Task: estimate the r2SCAN with HSE06 band edges result for Mg vacancy in Rb4Mg3H10 in Cmce (site 4a at 0 0 0, in equilibrium with the phases into which the crystal would decompose).
Answer: defect formation energy at mid-gap 2.26 eV

Q: What does r2SCAN+SOC give for Al4Ni15Ti in P4/mmm, no. 123?
A: The net spin magnetization is 0.19 T.

Task: estimate the HSE06+D3 result for SeTe2 in P1, no. 1 (+1% equibiaxial strain in (001)).
Answer: lowest optical phonon frequency at Γ (imaginary shown as negative) 42.20 cm-1

Q: What does derived from AMSET without the carriers' screening of phonons (r2SCAN's bands fitted to HSE06's, with spin-orbit coupling), and from the phonons' Boltzmann equation (r2SCAN) give for ZnAlAsS in R3m?
A: The peak n-type ZT at 900 K with the lattice thermal conductivity scaled from 300 K is 0.174.

Q: What does r2SCAN with HSE06 band edges give for a Sr monovacancy (VSr) in Sr5Ge2N6 in C2/c, no. 15 (frac. coords [0.16, 0.41, 0.72], Wyckoff symbol 8f) (remark: further charges may be stable)?
A: The N_unpaired (q = -1) is 1 and the N_unpaired (q = -2) is 0.00.

Q: What does PBEsol+D3(BJ) give for InAsS in C2/m, no. 12?
A: The calculated E_g is 0.9 eV.

Task: estimate the r²SCAN result for AgCu4Mg in F-43m, no. 216.
Answer: reflectivity at 450 nm 58 %, reflectivity at 550 nm 68 %, reflectivity at 633 nm 80 % and reflectivity at 650 nm 81 %

Task: estimate the r2SCAN+rVV10 result for Ac3SiTe2(103) in Fddd, no. 70.
Answer: surface energy per unit area 0.7 J m⁻²

Q: What does r2SCAN+rVV10 give for the (110) surface of chalcopyrite CuGaSe2 in I-42d?
A: The surface energy per unit area is 0.6 J m⁻².

Task: estimate the r²SCAN result for Ru6Nb5Sc in P2/m, no. 10.
Answer: bare conduction-electron plasma energy E_p 4.54 eV, lowest bare plasma energy over all polarisations 3.86 eV, energy of the lowest plasmon mode 10.78 eV, solar absorptance α_s (opaque) 39 %, daylight transmittance of a 10 nm film 13 % and spectral width of the indefinite-permittivity range 0.00 eV

Task: estimate the r2SCAN+rVV10 result for Ta2Sb2S7 in Imm2, no. 44 (temperature: 300 K).
Answer: median velocity of phonons carrying heat along the best-conducting direction 2.0 km/s and median phonon scattering time for heat-carrying modes in the direction of best heat conduction 20 ps

Q: What does GGA-PBEsol give for Zn2SnO4 in Pbam (remark: without LO-TO splitting)?
A: The highest phonon wavenumber at q = 0 (without LO–TO splitting) is 661 cm-1.
As measured, Zn2SnO4 (inverse spinel, Fd-3m) has a highest zone-centre phonon of 667 cm⁻¹ (ceramic, 300 K, Raman spectroscopy).

Q: What does r2SCAN+U give for K2Fe4Cm2O11 in Cmmm?
A: The Cm 5f orbital occupancy per atom is 7.1, the occupied Cm 5f band center relative to the Fermi level is -1.50 eV, the number of electrons in occupied 2p states per O atom is 5.0 and the occupied O 2p band center relative to the Fermi level is -3.00 eV.

Task: estimate the r²SCAN result for V2Rh3Pt3 in P-6m2.
Answer: bulk modulus B 264 GPa

Task: estimate the r²SCAN result for IrMgB in P6222, no. 180.
Answer: stiffness coefficient c11 311 GPa, stiffness coefficient c12 129 GPa, stiffness coefficient c13 114 GPa, stiffness coefficient c33 414 GPa and stiffness coefficient c44 53.5 GPa

Q: What does r2SCAN with HSE06 band edges give for a Sb substitutional on Te (SbTe) in TiCaTeO6 in P312, no. 149 (remark: further charges may be stable)?
A: The trap level E_t − E_v (0/-) is 1.37 eV and the trap depth E_c − E_t (0/-) is 2.92 eV.